First-principles data

compound; symmetry; system; method; remark; calculated energy band gap [eV]; experimental value
orthorhombic Ba2SnBi2 (010); Immm, orthorhombic; thickness t = 11.1 Å; hybrid DFT (HSE06); -; 0.0; -
cubic Zr2CrAu; Fm-3m, cubic; same cell size and shape as Zr2MoAu; DFT (r2SCAN); -; 0.0; -
cubic cadmium telluride; -; -; vdW-DF3-opt2; -; 0.5; band gap = 1.44 eV
rhombohedral ScNbNi2Sn2; R3m, rhombohedral; -; hybrid DFT (HSE06); -; 0.6; -
akimotoite (magnesium metasilicate); -; -; rev-vdW-DF2; -; 6.0; MgSiO3 (enstatite, Pbca): band gap = 8.8 eV (300 K, normal-incidence specular reflectance)
Na2GaBO4; I-4; -; hybrid DFT (HSE06); -; 5.7; -
orthorhombic GePSe; Pnna, orthorhombic; -; hybrid DFT (HSE06); -; 2.2; -
ScAl7O12; Pc; -; hybrid DFT (HSE06); -; 6.9; -
TaRuIrCo; Pmmm; -; SOGGA; -; 0.0; -
V6Cr2Mo3In; Immm; at 3 GPa; DFT (r2SCAN); -; 0.0; -
hexagonal Ag4Pt2GaGe; P-6m2, hexagonal; same cell size and shape as Mg4Pt2GaGe; r2SCAN-L; -; 0.0; -
tetragonal potassium azide; I4/mcm, tetragonal; -2% [100] uniaxial strain; DD-r2SCANH; -; 7.7; -
CsCdAsBr6; P312; -; hybrid DFT (HSE06); -; 3.9; -
orthorhombic Cd3BeO4; Pmn21, orthorhombic; -; hybrid DFT (HSE06); -; 1.8; -
tetragonal MnGaGe; P4/nmm, tetragonal; ferromagnetic; AM05; -; 0.0; -
monoclinic VBr2·2H2O; C2/m, monoclinic; -; hybrid DFT (HSE06); -; 3.9; -
monoclinic Ca2LaInSe4; P2/m, monoclinic; -; hybrid DFT (HSE06); -; 0.3; -
Cu2Bi; P63/mmc; -; hybrid DFT (HSE06); -; 0.0; -
orthorhombic BaAs; Immm, orthorhombic; -; hybrid DFT (HSE06); -; 0.8; -
monoclinic ScInAl2N4; P2/m, monoclinic; +1% biaxial strain parallel to (001); DFT (r2SCAN); -; 2.3; -
SrCd2Ge2; I4/mmm; -; hybrid DFT (HSE06); -; 0.0; -
orthorhombic Mg3HfTi2Ag6; Cmmm, orthorhombic; +2% [100] uniaxial strain; SCAN; -; 0.0; -
monoclinic Cd2Zr3O8; C2/m, monoclinic; (010) in-plane biaxial strain of +1.5%, no out-of-plane cell relaxation; hybrid DFT (HSE06); -; 4.6; -
Sr2Au3; Cmcm; -; DFT (r2SCAN); -; 0.0; -
monoclinic InSnF3; P21/m, monoclinic; -; hybrid DFT (HSE06); -; 2.2; -
CuGa5Te8; P-42m; -; DFT-PBEsol; -; 0.2; -
rhombohedral LaCuTeS; R-3m, rhombohedral; -; hybrid DFT (HSE06); -; 1.7; -
Rb2PbI2Br2; I4/mmm; -; hybrid DFT (HSE06); -; 2.6; -
monoclinic RbAlP2S7; C2, monoclinic; -; hybrid DFT (HSE06); -; 3.7; -
orthorhombic GaAl2As2Sb; Imm2, orthorhombic; +2.4% biaxial strain parallel to (010); hybrid DFT (HSE06); -; 1.6; -
orthorhombic Cd2Au2S3; F222, orthorhombic; -; hybrid DFT (HSE06); -; 0.8; -
tetragonal DyPaMoO6; P42nm, tetragonal; -; hybrid DFT (HSE06); 4f levels left out; 1.8; -